[hybrid DFT (HSE06)] Na3UNp2N6 in C2/m: calculated bandgap energy = 0.48 eV
[r2SCAN+rVV10] ScB2(10-11) (P6/mmm)/FeGa3(101) (P42/mnm) interface (remark: this method failed a lab check: work of separation): work of separation = 3.26 J m⁻²
[DFT (r2SCAN)] RbPbCl3 in R-3, (11-20) in-plane biaxial strain of -0.8%: E(ε) − E(0) = 0.275 meV/atom, average of the two in-plane principal stresses (tension taken as positive) = -0.104 GPa
[DFT-PBEsol] HfZrO4 in Pc, ε_biax = +1% in the (001) plane, all other strains zero: min. optical phonon freq. at Γ (imag. as negative) = 119.6 cm^-1, mean clamped-ion dielectric constant = 5.327, static refractive index n(0) averaged over directions = 2.308
[r2SCAN+U] NaMnSi2O6 in C2/c, at 600 K: force from third-order IFCs as % of that from second-order IFCs at classical thermal displacements = 19, percentage contribution of four-phonon processes to the scattering of heat-carrying phonons = 18, off-diagonal contribution to lattice thermal conductivity in percent = 22
[DFT (r2SCAN)] pyrite-type RuTe2: Fröhlich effective mass for holes = 0.99 mₑ, Fröhlich-model mass m* of conduction electrons = 0.27 mₑ
[DFT (r2SCAN)] HfTi4N6 in Cmcm: bulk modulus B_0 = 267 GPa
[DFT (r2SCAN)] Th2Os2Ge2C in C2/m: calculated bandgap energy = 0.00 eV
[DFT (r2SCAN)] RbBe2(BO3)F2 in R-3c: Rb 4p orbital occupancy per atom = 6.0, DOS-weighted average of E − E_VBM over occupied Rb 4p states = -7.29 eV, B 2p orbital occupancy per atom = 1.1, DOS-weighted average of E − E_VBM over occupied B 2p states = -3.98 eV, O 2p orbital occupancy per atom = 5.0, DOS-weighted average of E − E_VBM over occupied O 2p states = -2.61 eV
[r2SCAN+rVV10] BaIn2Te4 in Cccm, T = 300 K: lattice thermal conductivity along the a axis within a single 100 nm grain = 1.4 W m-1 K-1, phonon thermal conductivity in the b direction inside one 100 nm grain = 0.89 W m-1 K-1, lattice thermal conductivity along the c axis within a single 100 nm grain = 0.80 W m-1 K-1
[DFT (r2SCAN)] CoRu7 in P-6m2: Δa/a_0 in percent at a ΔV/V_0 of 1% = 0.35, linear strain along c (%) per 1% increase in volume = 0.29
[DFT (r2SCAN)] CmCoH4 in Cmcm: volume = 8.7 Å3/atom
[DFT (r2SCAN)] HfZrB3 in Cmcm: CIELAB lightness L* = 74, CIE a* = 0.00, colour coordinate b* = -1, C*_ab = 1
[DFT (r2SCAN)] CoAlB4 in Cmmm: formation energy per atom = 0.04 eV atom⁻¹
[DFT (r2SCAN)] Ta2VRh in P4/mmm: CIELAB lightness L* = 82, CIE a* = -2, colour coordinate b* = 8, C*_ab = 8
[r2SCAN + SOC] CaTa2O3(PO4)2 in C2/c, electrons: S (600 K, doping 1e+18 cm⁻³) = -738 uV/K, S (600 K, doping 1e+19 cm⁻³) = -540 uV/K, S (600 K, doping 1e+20 cm⁻³) = -342 uV/K, S (600 K, doping 1e+21 cm⁻³) = -146 uV/K
[DFT-PBEsol] AuSb in Fm-3m, neutral interstitial Ar, Sb-rich case, periodic cell with 32 atoms (remark: doubtful: the cells may differ in a second way, such as a distortion that only some of them made, so their differences needn't come from the stated change): defect formation energy = 2.73 eV
[r2SCAN with HSE06 band edges] Ba2Mg(BO3)2 in R-3m, Dy incorporated on the Ba sublattice, growth conditions most conducive to defect formation: formation energy with the Fermi level at midgap = 1.14 eV
[DFT (r2SCAN)] Co2Zn11 in I-43m: mean Co Bader volume = 12.8 Å3, mean Zn Bader volume = 13.3 Å3
[r2SCAN with HSE06 band edges] Ti3GeO8 in C222, O vacancy, site 4h at 0 0.3 0.5, in the growth that favours it most (remark: further charges may be stable): ΔE_f(q = +2) with the Fermi energy at the VBM = -4.89 eV, ΔE_f(q = 0) with the Fermi energy at the VBM = 2.56 eV
[r2SCAN+rVV10] LiZnN(110) (F-43m)/BaSnO3(110) (Pm-3m) interface: work of separation = 2.08 J m⁻², shortest interatomic distance across the interface = 1.76 angstrom, interfacial dipole shift = -1.38 eV
[r2SCAN + SOC] FeCoPt in Imm2: Pt orbital moment for magnetization along the a axis = 0.092 μ_B, Co orbital moment for magnetization along the c axis = 0.056 μ_B
[DFT (r2SCAN)] Ca3Al2As4 in C2/c, (010) in-plane biaxial strain of -1.2%: min. optical phonon freq. at Γ (imag. as negative) = 81.41 cm^-1
[r2SCAN + SOC] CdAlBiTe in R3m, holes (remark: The undoped crystal's own electrons and holes change the coefficient by 10 μV/K or more up to 10¹⁸ per cm³ at 300 K, up to 10¹⁹ at 600 K and up to 10¹⁹ at 900 K, and the second set's often at heavier doping and lower temperature too. Those values, of which some even have their sign reversed, hang on the gap, and on giving electrons and holes the same relaxation time. r2SCAN can close a real gap. HSE06 gives these bands a gap of 0.08 eV): S (300 K, doping 1e+18 cm⁻³) = 140 uV/K, S (300 K, doping 1e+19 cm⁻³) = 100 uV/K, S (300 K, doping 1e+20 cm⁻³) = 60 uV/K
[DFT (r2SCAN)] Ca5Pd2In(110) surface in I4/mcm, half a plane of Ca4Pd2 termination above Pd: electron work function = 2.59 eV
[DFT (r2SCAN)] Y2RhAu in P4/mmm: Y 4d projected DOS at the Fermi level (states/eV per Y atom) = 0.53, Rh 4d projected DOS at the Fermi level (states/eV per Rh atom) = 0.48, Au 5d projected DOS at the Fermi level (states/eV per Au atom) = 0.082
[DFT (r2SCAN)] MnHf2TaN5 in Cmc21: volume = 12.6 Å3/atom
[r2SCAN+rVV10] PdTe(10-10) (P63/mmc)/PtTe2(0001) (P-3m1) interface: work of separation = 0.42 J m⁻², shortest interatomic distance across the interface = 3.12 angstrom, work function difference (PdTe minus PtTe2) = 0.49 eV
[DFT (r2SCAN)] Mg8Ga2Ge in C2/m: g(E_F) = 0.28 per eV per atom
[DFT (r2SCAN)] Li4OsO5 in I4/m: calculated bandgap energy = 0.51 eV
[revTPSS] tetragonal Fe2B: largest site-resolved magnetic moment = 1.95 μ_B, magnetisation μ_0M = 1.69 T, absolute DOS spin polarization at E_F = 18 %, ferromagnetic stabilization energy relative to the lowest competing magnetic order = 97 meV per magnetic atom; vs experiment: ordered moment = 1.9 μB (tetragonal CuAl2-type, for Fe), saturation magnetisation = 1.596 T (tetragonal, 293 K)
[DFT (r2SCAN)] BaSrGe2O6 in Fm-3m: formation energy per atom = -2.36 eV atom⁻¹